Computed values

We ran r2SCAN on GaFeMg (space group P4/nmm, #129) and found that its magnetisation is 0.54 T and its spin polarisation at Fermi level is -27 %.
When ReK₂RbO₄ (space group I4̄, #82) is calculated with HSE06, the calculated smallest direct gap is 3.464 eV.
When electrons in W₂CuYO₈ (space group P1̄, #2) is calculated with r2SCAN with spin–orbit coupling (remark: The undoped crystal's own electrons and holes change the coefficient by 10 μV/K or more up to 10¹⁸ per cm³ at 900 K, and the second set's often at heavier doping and lower temperature too. Those values hang on the gap, and on giving electrons and holes the same relaxation time. r2SCAN usually makes a gap too narrow. HSE06 gives these bands a gap of 2.35 eV), the highest power factor over relaxation time (300 K) is 9.8 ×10¹⁰ W/(m K² s), the highest power factor over relaxation time (600 K) is 20 ×10¹⁰ W/(m K² s) and the highest power factor over relaxation time (900 K) is 23 ×10¹⁰ W/(m K² s).
When wurtzite InAs (space group P6₃mc, #186) (+1.6% [0001] uniaxial strain) is calculated with PBEsol, the lowest optical phonon at the zone centre (negative if imaginary) is 39.99 cm⁻¹.
We ran r2SCAN+rVV10 on the fcc Pt(110)/cubic MgAu(110) interface and found that its work of separation is 3.38 J/m², its shortest distance across is 2.52 Å and its contact potential is 1.25 eV.
When LaAgSb (space group P63/mmc) is calculated with WC, the density of states within about 0.2 eV of the Fermi level is 0.861 states/eV per atom.
When La3Mg2Ag3In (space group Amm2) is calculated with r2SCAN, the highest phonon energy is 29 meV.
When the (110) surface of Zn2Co3AlS8 (space group P-43m) (no spin) is calculated with r2SCAN (remark: may be polar), the surface energy is 1.00 J/m².
We ran HSE06 on CuLiF₄ (space group C2/m, #12) and found that its calculated least direct gap is 3.50 eV and its calculated band gap with spin-orbit coupling is 3.26 eV.
When gamma2-Al₈Mn₅ (at a temperature of 600 K) is calculated with r2SCAN, the cubic forces at classical thermal displacements percent of harmonic is 23, the four phonon percent of heat carrying phonons scattering is 16 and the tunnelling percent of conductivity is 42.
We ran r2SCAN+rVV10 shifted to the HSE06 gap on CaZrCl6 (space group P-31c) and found that its refractive index at 589 nm (across c) is 1.90 and its refractive index at 589 nm (along c) is 1.91.
We ran r2SCAN with spin–orbit coupling on holes in Mg₃As₂O₈ (space group P2₁/c, #14) (remark: The holes are so heavy that they may hop rather than move in bands, which the calculation assumes) and found that its Seebeck coefficient at 300 K (doping 1e+18 per cm³) is 833 μV/K, its Seebeck coefficient at 300 K (doping 1e+19 per cm³) is 635 μV/K, its Seebeck coefficient at 300 K (doping 1e+20 per cm³) is 436 μV/K and its Seebeck coefficient at 300 K (doping 1e+21 per cm³) is 237 μV/K.
We ran r2SCAN on Pb₅SnSeTe₅ (space group Cm, #8) and found that its mean distance from the Pb site to its 6 nearest neighbours is 3.243 Å.
When KRb₂F₆ (space group Pm, #6) is calculated with r2SCAN, the volume is 19.9 Å³ per atom.
When an O interstitial (Oᵢ) in Ba₃V₂O₁₈P₄ (space group P1̄, #2) is calculated with r2SCAN with HSE06 band edges, the zero phonon line (electron capture at charge +1) is 1.83 eV and the classical barrier to nonradiative capture (electron capture at charge +1) is 0.04 eV.
We ran r2SCAN on Eu₃Si₂S₈ (space group R3̄c, #167) and found that its magnetisation is 0.72 T and its spin polarisation at Fermi level is 100 %.
We ran PBEsol on Nb2TaIrO8 (space group Imm2) and found that its density of states within about 0.4 eV of the Fermi level is 0.344 states/eV per atom.
When ordered Ba₀.₅Sr₀.₅AgTeF (space group P4mm, #99) is calculated with r2SCAN, the vibrational free energy (50 K) is 21 meV/atom, the vibrational free energy (100 K) is 14 meV/atom, the vibrational free energy (200 K) is -14 meV/atom, the vibrational free energy (298 K) is -54 meV/atom, the vibrational free energy (600 K) is -219 meV/atom and the vibrational free energy (1000 K) is -497 meV/atom.
We ran r2SCAN on ilmenite-type NaNbO3 (space group R-3) and found that its calculated least direct gap is 4.57 eV. Measurements on NaNbO3 (Pbcm) find a smallest direct gap of 4.45 eV (295 K, spectroscopic ellipsometry).
When Al₃Cu₂IrHf₃ (space group P6̄2m, #189) is calculated with r2SCAN, the unscreened plasma energy of free electrons is 3.21 eV, the least unscreened plasma energy over polarisations is 2.71 eV, the lowest plasmon is 16.58 eV, the sunlight absorbed by an opaque piece is 47 %, the daylight through a 10 nm film is 26 % and the width of hyperbolic range is 0.00 eV.
We ran r2SCAN on MgScGaS4 (space group Pnma) and found that its electrons per atom (filled shells, Sc 3d) is 1.5, its electrons per atom (filled shells, Ga 4s) is 0.9, its band centre from the valence band top (filled shells, Ga 4s) is -7.70 eV, its electrons per atom (filled shells, Ga 4p) is 1.7, its electrons per atom (filled shells, S 3p) is 4.9 and its band centre from the valence band top (filled shells, S 3p) is -2.05 eV.
When AgAc₂CsS₄ (space group Cmcm, #63) is calculated with r2SCAN+rVV10, the field gradient Vzz (Cs) is -2.42 ×10²¹ V/m², the field gradient's asymmetry (Cs) is 0.16, the quadrupole coupling size (Cs) is 0.201 MHz, the highest NQR line (Cs) is 0.043 MHz, the field gradient Vzz (Ag) is -3.27 ×10²¹ V/m² and the field gradient's asymmetry (Ag) is 0.06.
When Pt on the Sc site (Pt_Sc) in Hf₃Sc₄O₁₂ (space group P1̄, #2) is calculated with r2SCAN, against HSE06's band edges, the defect's donor level, below the conduction-band bottom is 3.58 eV, the defect's acceptor level, above the valence-band top is 3.04 eV and the defect's deepest level, from the nearer band edge is 2.98 eV.
We ran r2SCAN on BeAlSiO₅H (space group P2₁/c, #14) and found that its shear modulus is 101 GPa, its Young's modulus is 249 GPa, its Poisson ratio is 0.24, its density is 3.09 g/cm³, its hydrostatic bulk modulus is 156 GPa and its universal anisotropy index is 0.18. In the lab, it shows a density of 3.1 g/cm³ (euclase, monoclinic) and a bulk modulus of 159 GPa (euclase, single crystal, isothermal, pressure derivative assumed 4, static compression).